Simulation summary

Compound  Symmetry  System  Theory  Remark  Result  observed
NbPtGa  F-43m  positive charge carriers (holes)  HSE06 + spin-orbit coupling  -  Seebeck coefficient (1e+18 cm⁻³ doping, 600 K) 587 μV/K; Seebeck coefficient (1e+19 cm⁻³ doping, 600 K) 394 μV/K; Seebeck coefficient (1e+20 cm⁻³ doping, 600 K) 228 μV/K; Seebeck coefficient (1e+21 cm⁻³ doping, 600 K) 100 μV/K  -
Co8B  Fm-3m  (111) surface  r²SCAN  -  work function Φ 5.19 eV  -
Rb3PtP2  C2/c  -  r2SCAN+rVV10  -  enthalpy of formation -0.52 eV per atom  -
Sr2Cd2SiGe  P4mm  -  GGA-PBEsol  doubtful  resistivity ρ at 300 K 71.9 micro-ohm cm  -
VSI  P21/m  -  r2SCAN+rVV10  -  shortest V–S distance 2.39 Å; shortest V–I distance 2.76 Å  -
wurtz-stannite Li2CdGeO4  -  -  r2SCANh  -  volume 11.5 Å^3/atom  volume = 11.65 Å³/atom (diffraction)
body-centered cubic Li(110) grown on tetragonal Ta2B(211), lattice match 2  -  -  r2SCAN+rVV10  -  interface separation energy 2.36 J/m²; shortest interatomic distance across the interface 2.25 Å; Φ(film) − Φ(substrate) -1.30 eV  -
Ti3CAs  Cmcm  -  r²SCAN  -  electron-phonon coupling strength 0.30; proportion of the total e-ph coupling strength λ carried by the three lowest-lying branches 14 %; superconducting critical temperature Tc 0.00 K; anisotropic Tc 0.00 K; phonon-enhanced Sommerfeld coefficient 7.0 mJ/(K² mol of formula units); total density of states at EF (spin up + spin down) 0.46 per eV per atom  -
Ca2InIO6  R3  -  GGA-PBEsol  -  lowest optical phonon frequency at Γ (imaginary shown as negative) 77.56 cm^-1  -
NiMo2Si2  C2/m  ε_[001] = +1%, uniaxial  r²SCAN  -  calculated bandgap 0.00 eV  -
LiTb5Sn3  P63/mcm  -  r²SCAN  -  volume 26.8 Å^3/atom  volume = 25.69 Å³/atom (293 K, diffraction)
Zn3Al2SeS5  R3  -  r2SCAN + spin-orbit coupling  -  valence-band spin splitting 41 meV; conduction-band spin splitting Δc 0.00 meV; SOC-induced spin-splitting parameter α (conduction band) 0.10 eV Å  -
Nb12Mn3Sn  Fm-3  (211) facet  r²SCAN  -  work function Φ 3.91 eV  -
Sr2PaO4  Pbam  -  r²SCAN  -  calculated minimum direct band gap 0.17 eV; calculated energy gap including spin-orbit interaction 0.08 eV  -
Y5In2O2  Imma  -  r²SCAN  -  twice the first moment of the Eliashberg function α²F(ω) 131 meV²; logarithmic average phonon frequency ω_log in r2SCAN, including any spin-orbit correction 12.2 meV  -
Cs2TeO4  Pnma  (010) facet, terminated by O over Cs2TeO2  r²SCAN  -  surface energy 0.22 J/m²  -
Nb3Cr3C  Fd-3m  -  r²SCAN  -  Bader partial charge averaged over Nb sites 1.02 e; Bader partial charge averaged over Cr sites -0.37 e; Bader partial charge averaged over C sites -1.95 e  -
Ti3ZnC2 MAX phase  -  neutral vacancy on the zinc sublattice, 48-atom host supercell, chemical potentials taken from the elemental phases  GGA-PBEsol  -  defect formation enthalpy ΔHf 1.81 eV  -
SrAuGa2Ge  Imm2  -  r²SCAN  -  shear modulus of elasticity 20.0 GPa; elastic modulus (E) 54.6 GPa; Poisson's ratio (μ) 0.37; theoretical density 7.70 g cm⁻³; inverse volume compressibility 67.5 GPa; Ranganathan–Ostoja-Starzewski anisotropy index 0.99  -
hexagonal CdSe(11-20) grown on scheelite-type SrZnF4(112)  -  -  r2SCAN+rVV10  -  interface separation energy 0.63 J/m²; shortest interatomic distance across the interface 2.28 Å; dipole potential step across the interface -0.09 eV  -
GdIr4B4  P42/n  -  r²SCAN  -  density of states at the Fermi level with spin-orbit coupling 0.23 per eV per atom  -
BaRh2SnAs  I4mm  -  r²SCAN  -  per-atom electron population of the occupied Sn(5p) states 3.0; occupied Sn 5p band center relative to the Fermi level -2.86 eV; per-atom electron population of the occupied As(4s) states 1.7; occupied As 4s band center relative to the Fermi level -11.94 eV; per-atom electron population of the occupied As(4p) states 3.8; occupied As 4p band center relative to the Fermi level -4.21 eV  -
Rb4HfSe4  I-42m  -  rSCAN  -  calculated Eg^dir 2.632 eV  -
AlAs  F-43m  Ag migration by the interstitial mechanism, zinc-blende, charge +1  HSE  -  3D migration barrier 0.34 eV  -